When BaYGe4N7 (space group P63mc, No. 186) is calculated with r2SCAN, the heat capacity at constant volume (50 K) is 40 J/(mol K), the heat capacity at constant volume (100 K) is 103 J/(mol K), the heat capacity at constant volume (200 K) is 185 J/(mol K), the heat capacity at constant volume (298 K) is 234 J/(mol K), the heat capacity at constant volume (600 K) is 294 J/(mol K) and the heat capacity at constant volume (1000 K) is 312 J/(mol K).
When Ca2Pt3Ga4Ge (space group P-4m2) is calculated with r2SCAN, the E_hull is 50 meV/atom, the atomisation energy per atom is 4.45 eV/atom, the D(EF) is 0.43 per eV per atom, the γ_bare is 10.2 mJ/(mol K²), the D_calc is 8.89 g cm⁻³ and the SOC-corrected formation energy is -0.784 eV/atom.
We ran r2SCAN+U on BaMn3(P2O7)2 (space group P21/c) and found that its vib. entropy (50 K) is 29 J/(mol K), its vib. entropy (100 K) is 103 J/(mol K), its vib. entropy (200 K) is 262 J/(mol K), its vib. entropy (298 K) is 394 J/(mol K), its vib. entropy (600 K) is 691 J/(mol K) and its vib. entropy (1000 K) is 948 J/(mol K).
We ran r2SCAN on SrNi2As2 (space group P4/nmm, No. 129) and found that its E_hull is 27 meV/atom, its atomisation energy per atom is 4.07 eV/atom, its D(EF) is 0.65 per eV per atom, its γ_bare is 7.60 mJ/(mol K²) and its D_calc is 6.85 g cm⁻³. When SrNi2As2 (I4/mmm) is measured, the Sommerfeld coefficient is 8.7 mJ/(mol K²) (from 0.7 to 3 K, from the heat capacity, on a single crystal).
We ran r2SCAN on TaRhAuZn (space group P4mm) and found that its E_hull is 61 meV/atom, its atomisation energy per atom is 4.93 eV/atom, its D(EF) is 0.41 per eV per atom, its γ_bare is 3.84 mJ/(mol K²), its D_calc is 14.69 g cm⁻³ and its SOC-corrected formation energy is -0.372 eV/atom.
When ThSi2-type YSi2 (space group I41/amd) is calculated with r2SCAN, the molar electronic heat capacity Ce is 0.9 J/(mol K).
When CaFeCoP2 (space group I-4m2, No. 119) (in the unit cell of BaFeCoP2) is calculated with PBEsol+DMFT, the γel is 6.430 mJ/(mol K²).
We ran PBEsol on ilmenite CdSnO3 and found that its lowest optical-branch frequency at the BZ center (negative for an imaginary mode) is 104.2 cm^-1, its αV/3 (300 K) is 7.428 ppm/°C, its overall Grueneisen parameter (T = 300 K) is 1.219, its Cp at 300 K is 100.85 J/(mol K) and its entropy (298.15 K) is 110.80 J/(mol K).
When SrAs2 (space group P21/c, No. 14) (temperature: 300) is calculated with self-consistent phonons (a learned potential corrected by r2SCAN+rVV10, on DFT's structure as the potential relaxed it when warm), the lattice vibrational entropy at T = 300 K (SCPH, ML force field corrected to r2SCAN) is 122.7 J/(mol K), the dynamical stabilization temperature (SCPH, r2SCAN-corrected potential) is 0.0 K and the lattice anharmonicity σ at 300 K (SCPH with an r²SCAN-corrected force field, zero-point effects omitted) is 0.25.
When Sr4Pt2Ga3 (space group C2/m, No. 12) is calculated with r2SCAN, the E_hull is 89 meV/atom, the atomisation energy per atom is 3.67 eV/atom, the D(EF) is 0.38 per eV per atom, the γ_bare is 8.10 mJ/(mol K²), the D_calc is 6.47 g cm⁻³ and the SOC-corrected formation energy is -0.652 eV/atom.
When Mg2Zn3TeS4 (space group I-4m2) is calculated with r2SCAN, harmonic, at constant volume, the molar heat capacity at constant volume at 298 K (harmonic, r²SCAN) is 226 J/(mol K).
When amorphous Si55B45 oxide is calculated with r2SCAN+rVV10 (remark: a learned potential made the glass), the S_vib(300 K) is 1.67 k_B per atom and the vibrational zero-point energy is 115 meV/atom.
We ran PBEsol+DMFT on In3Ag2Co2Sb3 (space group P3m1, No. 156) (uniaxially strained by -2.4% along [1-100]) and found that its γel is 15.09 mJ/(mol K²).
We ran r2SCAN on Ba3Pd2Ag4 (space group C2/m) and found that its E_hull is 33 meV/atom, its atomisation energy per atom is 3.24 eV/atom, its D(EF) is 0.34 per eV per atom, its γ_bare is 7.29 mJ/(mol K²) and its D_calc is 6.89 g cm⁻³.
When HfTiI5Br (space group Amm2, No. 38) (2/2 superlattice) is calculated with PBEsol+DMFT, the γel is 47.168 mJ/(mol K²).
When ZnGaAlF6 (space group P312, No. 149) is calculated with r2SCAN, the vib. entropy (50 K) is 33.3 J/(mol K), the vib. entropy (100 K) is 81.9 J/(mol K), the vib. entropy (200 K) is 170.1 J/(mol K), the vib. entropy (298 K) is 238.5 J/(mol K), the vib. entropy (600 K) is 379.8 J/(mol K) and the vib. entropy (1000 K) is 491.4 J/(mol K).
When UAsP (space group P4/nmm, No. 129) is calculated with r2SCAN, the E_hull is 0.0 meV/atom, the atomisation energy per atom is 4.87 eV/atom, the D(EF) is 0.38 per eV per atom, the γ_bare is 2.70 mJ/(mol K²), the D_calc is 9.22 g cm⁻³ and the SOC-corrected formation energy is -0.988 eV/atom.
When CaAg10In2 (space group Fmmm, No. 69) is calculated with r2SCAN, the E_hull is 73 meV/atom, the atomisation energy per atom is 2.80 eV/atom, the D(EF) is 0.29 per eV per atom, the γ_bare is 9.0 mJ/(mol K²) and the D_calc is 8.70 g cm⁻³.
When IrCo3Si4 (space group R3, No. 146) is calculated with PBEsol+DMFT, the γel is 3.432 mJ/(mol K²).
We ran r2SCAN on AgSeS (space group P2/m, No. 10) and found that its E_hull is 15 meV/atom, its atomisation energy per atom is 2.85 eV/atom, its D(EF) is 0.44 per eV per atom, its γ_bare is 3.12 mJ/(mol K²) and its D_calc is 5.52 g cm⁻³.
When Zn7Ga12Al (space group R-3, No. 148) is calculated with r2SCAN, the E_hull is 108 meV/atom, the atomisation energy per atom is 2.29 eV/atom, the D(EF) is 0.34 per eV per atom, the γ_bare is 16.0 mJ/(mol K²) and the D_calc is 6.25 g cm⁻³.
When Ca2NiRhN2 (space group Pmmm, No. 47) is calculated with r2SCAN, the E_hull is 5 meV/atom, the atomisation energy per atom is 4.71 eV/atom, the D(EF) is 0.42 per eV per atom, the γ_bare is 5.94 mJ/(mol K²) and the D_calc is 4.83 g cm⁻³.
When Ni3PtSe8 (space group R-3m, No. 166) is calculated with r2SCAN+rVV10, the E_hull is 37 meV/atom, the atomisation energy per atom is 3.87 eV/atom, the D(EF) is 0.29 per eV per atom, the γ_bare is 8.2 mJ/(mol K²), the D_calc is 6.90 g cm⁻³ and the SOC-corrected formation energy is -0.332 eV/atom.
When NbVZn4 (space group F-43m) is calculated with r2SCAN, the E_hull is 60 meV/atom, the atomisation energy per atom is 2.95 eV/atom, the D(EF) is 0.80 per eV per atom, the γ_bare is 11.22 mJ/(mol K²) and the D_calc is 7.87 g cm⁻³.
When VRhPt2 (space group Amm2, No. 38) is calculated with r2SCAN, the E_hull is 18 meV/atom, the atomisation energy per atom is 5.85 eV/atom, the D(EF) is 0.78 per eV per atom, the γ_bare is 7.32 mJ/(mol K²), the D_calc is 15.82 g cm⁻³ and the SOC-corrected formation energy is -0.471 eV/atom.
We ran PBEsol+DMFT on Ni2Co3 (space group I4/mmm) and found that its γel is 65.75 mJ/(mol K²).
We ran r2SCAN, quasi-harmonic to first order, at constant pressure, with the electrons' part, if any on La2OTe2 (space group Ibam, No. 72) and found that its r2SCAN isobaric heat capacity at 300 K is 121.0 J/(mol K).
We ran r2SCAN on doubly substituted Ag3Sn (Ag → Cu at 4 of 18 Ag sites, Sn → Sb at 1 of 6 Sn sites) (remark: it fails the test of stability) and found that its volume change on formation from the elements is -5.95 %, its enthalpy of formation is 0.0371 eV/atom and its energy relative to competing phases is 0.058 eV/atom.
We ran r2SCAN on Hf8ON2 (space group C2/m, No. 12) and found that its E_hull is 31 meV/atom, its atomisation energy per atom is 7.02 eV/atom, its D(EF) is 0.43 per eV per atom, its γ_bare is 11.1 mJ/(mol K²), its D_calc is 13.28 g cm⁻³ and its SOC-corrected formation energy is -1.260 eV/atom.
When Pt9Sn2Sb (space group P4/mmm, No. 123) is calculated with r2SCAN, the E_hull is 51 meV/atom, the atomisation energy per atom is 5.31 eV/atom, the D(EF) is 0.28 per eV per atom, the γ_bare is 8.0 mJ/(mol K²), the D_calc is 17.83 g cm⁻³ and the SOC-corrected formation energy is -0.259 eV/atom.
When Ti4PS5 (space group C2/m, No. 12) is calculated with r2SCAN, the E_hull is 69 meV/atom, the atomisation energy per atom is 5.16 eV/atom, the D(EF) is 0.53 per eV per atom, the γ_bare is 12.5 mJ/(mol K²) and the D_calc is 3.56 g cm⁻³.
We ran r2SCAN on Cu6Sn5 with Ni on 3 of 12 Cu sites and found that its volume change on formation from the elements is -7.92 %, its enthalpy of formation is -0.120 eV/atom and its energy relative to competing phases is -0.013 eV/atom.